When PN3S2Cl2F2 (P1) is calculated with r²SCAN+D4, the cell volume per atom is 19 Å3/atom.

When Cs2SnSb2 (Ibam) is calculated with r2SCAN meta-GGA, the cell volume per atom is 48 Å3/atom.

We ran r2SCAN meta-GGA on Rh6BeAs4 (P-6m2) and found that its cell volume per atom is 15 Å3/atom.

We ran r2SCAN meta-GGA on Cs4LuSc3O8 (P212121) and found that its cell volume per atom is 21 Å3/atom.

When In2WO4 (P-3m1) is calculated with r2SCAN meta-GGA, the cell volume per atom is 19 Å3/atom.

When Nb2Pt3InSn2 (Imm2) is calculated with r2SCAN meta-GGA, the cell volume per atom is 23 Å3/atom.

When YbBiSb (Cmcm) is calculated with DFT (PBE), the cell volume per atom is 29 Å3/atom.

We ran r2SCAN meta-GGA on sulvanite Cu3NbTe4 and found that its cell volume per atom is 27 Å3/atom.

In the lab, KBeH3 (P21/c) shows a volume of 16.82 Å³/atom (diffraction). When KBeH3 (I4/mmm) is calculated with r2SCAN meta-GGA, the cell volume per atom is 13 Å3/atom.

In experiments on NaI (Fm-3m), the volume is 33.90 Å³/atom (diffraction). We ran DFT (PBE) on rocksalt sodium iodide and found that its cell volume per atom is 35 Å3/atom.

We ran r2SCAN meta-GGA on TiCuBe (Imma) and found that its cell volume per atom is 12 Å3/atom.

We ran r2SCAN meta-GGA on Cs3Li3As2 (P-62m) and found that its cell volume per atom is 42 Å3/atom.

We ran r2SCAN meta-GGA on Sr2NiRuO6 (Fm-3m) and found that its cell volume per atom is 12 Å3/atom.

When Li2Ge2S5 (Cmc21) is calculated with r2SCAN meta-GGA, the cell volume per atom is 22 Å3/atom.

As measured, PdTe2 (P-3m1) has a volume of 23.90 Å³/atom (113 K, diffraction). We ran PET-MAD-S 1.6 (machine-learned potential) on palladium ditelluride (PdTe2) (P-3m1) and found that its cell volume per atom is 25 Å3/atom.

In experiments on Na2HgO2 (I4/mmm), the volume is 15.49 Å³/atom (diffraction). We ran PET-MAD-S 1.6+D3(BJ) (machine-learned potential) on Na2HgO2 (I4/mmm) and found that its cell volume per atom is 15 Å3/atom.

Experimentally, unstrained Pt2Si (I4/mmm) has a volume of 15.49 Å³/atom (diffraction). We ran DFT (PBEsol) on alpha-diplatinum silicide (+1.5% biaxial strain in the (001) plane) and found that its cell volume per atom is 15 Å3/atom.

When InAlN2 (I-42d) is calculated with PET-OMAD-S (machine-learned potential), the cell volume per atom is 13 Å3/atom.

When Sr3PbSe4 (Pm-3m) is calculated with PET-OMAD-S (machine-learned potential), the cell volume per atom is 29 Å3/atom.

When TlCuTiN2 (P-4m2) is calculated with DFT (PBEsol), the cell volume per atom is 16 Å3/atom.

When Tl3YBr6 (P21/c) is calculated with r²SCAN+rVV10, the cell volume per atom is 34 Å3/atom.

As measured, CsF (Fm-3m) has a volume of 27.11 Å³/atom (diffraction). We ran PET-OMAD-S (machine-learned potential) on NaCl-type cesium fluoride and found that its cell volume per atom is 26 Å3/atom.

Experiment gives PtZn (P4/mmm) a volume of 14.40 Å³/atom (diffraction). We ran DFT (PBE) on PtZn (P63/mmc) and found that its cell volume per atom is 17 Å3/atom.

When rocksalt calcium selenide (at 3 GPa) is calculated with r2SCAN meta-GGA, the cell volume per atom is 25 Å3/atom.

When BaLuInO4 (Pnma) is calculated with r²SCAN+rVV10, the cell volume per atom is 14 Å3/atom.

We ran r²SCAN+U on LiCo(SO4)2 (C2/m) and found that its cell volume per atom is 11 Å3/atom.

We ran r²SCAN+rVV10 on CsBa2Bi (R-3m) and found that its cell volume per atom is 74 Å3/atom.

We ran DFT (PBEsol) on ScGa2N3 (Cmc21) and found that its cell volume per atom is 12 Å3/atom.

When unstrained PtAl2 (Fm-3m) is measured, the volume is 17.20 Å³/atom (diffraction). When CaF2-type platinum dialuminide (+1.6% biaxial strain in the (110) plane) is calculated with EAM (force field), the cell volume per atom is 17 Å3/atom.

We ran r²SCAN+rVV10 on Ba2TiWS6 (P-3m1) and found that its cell volume per atom is 22 Å3/atom.

We ran r²SCAN+rVV10 on Mg(OH)2·H2O (P1) and found that its cell volume per atom is 8 Å3/atom.

We ran r²SCAN+U on KCoF4 (Cmcm) and found that its cell volume per atom is 15 Å3/atom.